DFT results

crystal; space group; case; functional; volume [A^3/atom]; experiment
LiNbO3; P-3; -; HSE06; 11.6; LiNbO3 (R3c): volume = 10.63 Å³/atom (293 K, diffraction)
SnSi3O8; Immm; -; SCAN; 8.8; -
rock-salt RbF; Fm-3m; -; PBEsol; 22.1; volume = 22.43 Å³/atom (diffraction)
Ba2AcNb7O17; P2/m; -; r2SCAN; 13.7; -
shandite Ni3Sn2S2; -; -; PBEsol; 15.8; volume = 16.25 Å³/atom (diffraction)
IrRhCu6; P-6m2; -; MACE-MPA-0 (machine-learned potential); 12.7; -
MgZr2N3; I4/mmm; -; r2SCAN; 11.6; -
Y2ZrGe2; P4/mbm; -; r2SCAN; 22.9; -
PdAs; P6_3/mmc; -; r2SCAN+rVV10; 17.2; -
Mo2Al3B10; P6/mmm; -; PBEsol; 8.5; -
La2O2Se; P-3m1; +2.25% uniaxial strain along [0001]; PET-MAD-S 1.6 (machine-learned potential); 20.8; unstrained La2O2Se (P-3m1): volume = 20.44 Å³/atom (diffraction)
Li3F2; P-3m1; -; r2SCAN+rVV10; 10.1; -